Simulation summary

When Pd$_2$Co$_3$Fe [P$\bar{3}$m1] is calculated with r2SCAN meta-GGA, the V/N is 12.7 Å³/atom.

We ran r2SCAN+U on NiMgP$_4$O$_{12}$ [C2/c] and found that its V/N is 11.7 Å³/atom.

We ran r2SCAN meta-GGA on cubic CsClO4 [F-43m] and found that its V/N is 20.5 Å³/atom. When CsClO4 (F-43m) is measured, the volume is 21.01 Å³/atom (diffraction).

When SnSb$_2$Te$_4$ [P6$_3$mc] is calculated with r2SCAN+rVV10, the V/N is 32.7 Å³/atom. In experiments on SnSb2Te4 (R-3m), the volume is 31.94 Å³/atom (diffraction).

We ran DFT (PBEsol) on ZnCd$_4$S$_4$Se [R3m] and found that its V/N is 24.2 Å³/atom.

When WSc$_2$ [I4/mcm] is calculated with r2SCAN meta-GGA, the V/N is 21.5 Å³/atom.

When Au$_2$MgS$_2$ [Pna2$_1$] is calculated with r2SCAN+rVV10, the V/N is 22.6 Å³/atom.

When Sm$_3$LiSiS$_7$ [P6$_3$] is calculated with HSE06 hybrid DFT, the V/N is 20.7 Å³/atom.

We ran r2SCAN meta-GGA on Pb$_2$RaTeSe$_2$ [P$\bar{3}$m1] and found that its V/N is 34.7 Å³/atom.

When InAuYLi [F$\bar{4}$3m] is calculated with MACE-MPA-0 (machine-learned potential), the V/N is 20.3 Å³/atom.

When Li$_{11}$NaP$_4$ [R$\bar{3}$m] is calculated with r2SCAN+rVV10, the V/N is 13.5 Å³/atom.

We ran HSE06 hybrid DFT on In$_2$Ba$_3$As$_3$P [C2] and found that its V/N is 31.9 Å³/atom.

When CoTe [P6$_3$/mmc] is calculated with DFT (PBEsol), the V/N is 16.7 Å³/atom.

We ran r2SCAN+U+rVV10 on V$_2$LiI$_6$ [C2] and found that its V/N is 32.5 Å³/atom.

When SrCo$_3$O$_{13}$P$_3$ [P2$_1$/m] is calculated with r2SCAN+U, the V/N is 11.9 Å³/atom.

When CsIBr$_6$ [C2/m] is calculated with TM, the V/N is 38.6 Å³/atom.

When 2H-Si is calculated with Stillinger-Weber (force field), the V/N is 20.0 Å³/atom. Experiment gives Si (Fd-3m) a volume of 20.02 Å³/atom (300 K, diffraction).

We ran PET-OMat-S (machine-learned potential) on FeTl$_2$Se$_2$ [Ibam] (remark: not the ground state) and found that its V/N is 29.4 Å³/atom.

We ran r2SCAN meta-GGA on MnCa$_2$Se$_3$ [Cmcm] (spins alternating (001) planes) and found that its V/N is 25.7 Å³/atom.

We ran r2SCAN meta-GGA on Cd$_3$Ag [Pm$\bar{3}$m] and found that its V/N is 19.9 Å³/atom.

We ran MACE-MPA-0 (machine-learned potential) on ZnHgMgSe$_3$ [P3m1] and found that its V/N is 27.2 Å³/atom.

We ran HSE06 hybrid DFT on WAlO4 [Cmmm] (+0.75% uniaxial strain along [010]) and found that its V/N is 9.9 Å³/atom. Experiment gives unstrained WAlO4 (C2/m) a volume of 9.78 Å³/atom (diffraction).

When HgSeHI [R3m] is calculated with r2SCAN+rVV10, the V/N is 28.2 Å³/atom.

We ran DFT (PBEsol) on CoFe$_3$N$_4$ [P$\bar{4}$3m] (+1% biaxial strain in the (001) plane) and found that its V/N is 9.2 Å³/atom.

When Hf2ZrCuN [P4/mmm] is calculated with r2SCAN meta-GGA, the V/N is 16.7 Å³/atom.

When Nb$_2$SnAsO$_7$F [Pc] is calculated with r2SCAN+rVV10, the V/N is 13.6 Å³/atom.

When BaMnNiAs2 [F222] is calculated with DFT (PBEsol), the V/N is 19.9 Å³/atom.

When HfHg6 [P4/mmm] is calculated with r2SCAN meta-GGA, the V/N is 23.0 Å³/atom.

When Mg$_3$Sr$_2$O$_5$ [C2/m] is calculated with r2SCAN meta-GGA, the V/N is 12.6 Å³/atom.

When namansilite (MnNaSi$_2$O$_6$) is calculated with r2SCAN+U, the V/N is 10.6 Å³/atom. In experiments on MnNaSi2O6 (C2/c), the volume is 10.60 Å³/atom (diffraction).

When TiAlLiSe$_4$ [I$\bar{4}$] is calculated with r2SCAN meta-GGA, the V/N is 26.1 Å³/atom.

We ran r2SCAN+rVV10 on NpInPbCl$_6$ [P$\bar{3}$1c] and found that its V/N is 33.0 Å³/atom.